## barium tin sulfide BaSnS<sub>2</sub> (P2<sub>1</sub>/c), conduction-band electrons
r2SCAN with spin–orbit coupling results
thermopower at 900 K for a doping level of 1e+18 cm⁻³: -680 uV/K
thermopower at 900 K for a doping level of 1e+19 cm⁻³: -482 uV/K
thermopower at 900 K for a doping level of 1e+20 cm⁻³: -288 uV/K
thermopower at 900 K for a doping level of 1e+21 cm⁻³: -117 uV/K

## Sr-Ca-Pt-Au compound SrCaPtAu (F-43m)
r2SCAN meta-GGA results
calculated band-gap energy: 0.0 eV

## B2 RuGa
r2SCAN meta-GGA results
volume per atom: 13 Å3/atom
measured: volume = 13.64 Å³/atom (diffraction)

## Sr<sub>5</sub>V<sub>3</sub>O<sub>12</sub>Br (P6<sub>3</sub>/m)
HSE06 hybrid DFT results
optical dielectric constant: 3.27
real part of the refractive index: 1.81
birefringence δ: 0.009
sub-bandgap reflectance: 0.083
optical polarizability: 34.7 Å³ per formula unit